Mg1 Pt3 Sn4 Sr2 (space group P4̄m2) by r2SCAN -> bandwidth of hyperbolic dispersion 0.00 eV, average imaginary part of the interband relative permittivity (800–2500 nm) 25
V2Ru3Ge2 (space group R3m) by vdW-DF2 (remark: doubtful: it includes the strain energy of another functional's geometry) -> formation energy from the elements -0.10 eV atom⁻¹
Cu4 Na3 S4 (space group Pbam) by r2SCAN -> ⟨q_Bader⟩(Na) 0.86 e, ⟨q_Bader⟩(Cu) 0.42 e, ⟨q_Bader⟩(S) -1.07 e
ordered Sc₀.₄In₀.₆N (space group Imm2) by PBEsol (remark: doubtful) -> average ε_∞ 7.339, average lattice thermal conductivity at 300 K 34.32 W/mK, direction-averaged lattice contribution to the thermal conductivity at 300 K with every element isotopically pure 34.45 W/mK, zero-frequency electronic refractive index (directional average) 2.709
Ag1 Br2 Ga1 I2 (space group P1) by PBEsol -> average ε_∞ 4.113, zero-frequency electronic refractive index (directional average) 2.028
As1 Cu1 Ge1 Hf1(1 1 3) slab (space group P4/nmm) by r2SCAN -> vacuum work function 4.61 eV
ordered Ba₀.₂₅Ca₀.₇₅O (space group Pm3̄m) by RPA@r2SCAN (remark: doubtful: the cell and its end members may not have kept one structure) -> energy relative to the composition-weighted average of BaO and CaO in their Fm3̄m forms 177.8 meV per atom
buetschliite (K₂Ca(CO₃)₂), n-type carriers by r2SCAN + SOC -> maximum power factor per unit relaxation time (PF/τ) for Seebeck magnitudes ≥ 100 μV/K at 300 K 3.8 ×10¹⁰ W/(m K² s), maximum power factor per unit relaxation time (PF/τ) for Seebeck magnitudes ≥ 100 μV/K at 600 K 17 ×10¹⁰ W/(m K² s)
Er1 Mo3 (space group P4/n) by r2SCAN -> V/N 19.5 Å^3/atom
cubic Hf3N4 (space group I-43d) by B3LYP -> V/N 11.2 Å^3/atom [observed: volume = 10.75 Å³/atom (diffraction)]
Bi1 Cu1 O2 (space group R3̄m) by r2SCAN -> convex hull distance ΔE_hull 141 meV per atom, cohesive energy per atom 3.84 eV atom⁻¹, mass density 7.35 g/cm^3, formation energy with SOC -0.753 eV atom⁻¹
B5 O9 Y1 (space group P2₁/c) by r2SCAN -> convex hull distance ΔE_hull 0.0 meV per atom, cohesive energy per atom 6.87 eV atom⁻¹, mass density 3.44 g/cm^3